Calculated properties

r2SCAN predicts that Bi2(SeO3)2(SeO4) [C2/c] has a pressure shift rate of the highest-frequency vibrational mode of 7.0 cm-1/GPa, a mode gamma of the highest-energy phonon of 0.27, a smallest Gruneisen parameter of phonon modes at 50 cm-1 and above of -2.7 and a bulk modulus of 34 GPa.
r2SCAN predicts that Mg2AuBi [P4/mmm] has an imaginary part of the interband dielectric function at 3 eV of 9.8 and an imaginary part of the interband dielectric function at 5 eV of 3.5.
r2SCAN predicts that Nb4AuC2Sb [P-6m2] has an imaginary part of the interband dielectric function at 0.5 eV of 52, an imaginary part of the interband dielectric function at 0.75 eV of 68, an imaginary part of the interband dielectric function at 1 eV of 64, an imaginary part of the interband dielectric function at 1.25 eV of 47, an imaginary part of the interband dielectric function at 1.5 eV of 32 and an imaginary part of the interband dielectric function at 2 eV of 21.
r2SCAN gives Ni2RhSe2 [P-1] a Fermi-level density of states of 0.49 per eV per atom.
r2SCAN gives MgMo2Si2 [P4/mbm] an unscreened Drude plasma energy of 1.61 eV, a smallest principal Drude plasma energy ħω_p of 1.17 eV, a lowest plasmon energy of 20.72 eV, a total solar absorptance of an opaque surface of 52 %, a visible light transmission (VLT) through a 10 nm film of 20 % and a spectral width of the hyperbolic regime of 0.00 eV.
r2SCAN gives Cu4FeS4 [I-42m] a calculated bandgap of 0.00 eV.
r2SCAN predicts that NaSr2Se [P4/nmm] has an E_form of -1.15 eV atom⁻¹.
When CuFeSe2 (P-42c) is measured, the volume is 21.12 Å³/atom (diffraction). BEEF-vdW predicts that copper iron diselenide (CuFeSe2) [P-42m] has a mean atomic volume of 22.3 Å³ per atom.